Simulation summary

crystal & symmetry & functional & result & experimental value \\
\hline
GeAsSe & #12 & r²SCAN+rVV10 & volume 24.9 Å3/atom & GeAsSe (Pnna): volume 24.94 Å³/atom (diffraction) \\
NaAlF$_{4}$(010) (Cmcm)/CaSb$_{2}$O$_{6}$(10$\bar{1}$2) (P$\bar{3}$1m) junction & - & r²SCAN+rVV10 with HSE06 band edges & valence band offset E$_{v}$(film) − E$_{v}$(substrate) -1.44 eV; conduction band offset E$_{c}$(film) − E$_{c}$(substrate) 3.05 eV & - \\